DFT results

Calculations on InLi$_2$O$_4$Y (space group I-4m2) with r²SCAN yield a cell volume per atom of 11.7 Å^3/atom. Calculations on Ti$_{3}$InH (space group #194) with GGA-PBEsol yield a cell volume per atom of 14.1 Å^3/atom. Calculations on NbSTa (space group P4/nmm) with optB86b-vdW yield a cell volume per atom of 16.8 Å^3/atom. Calculations on cooperite (platinum monosulfide) with LDA yield a cell volume per atom of 18.1 Å^3/atom. Measurements on it find a volume of 18.36 Å³/atom (diffraction).